DFT results

Within r2SCAN, B2 RuTi is found to have an energy of formation of -0.85 eV/atom. When RuTi (Pm-3m) is measured, the formation enthalpy is -154 kJ/mol, or -0.7981 eV/atom (calorimetry).
Within r2SCAN, NbAuAl (P4122) is found to have an energy of formation of -0.39 eV/atom.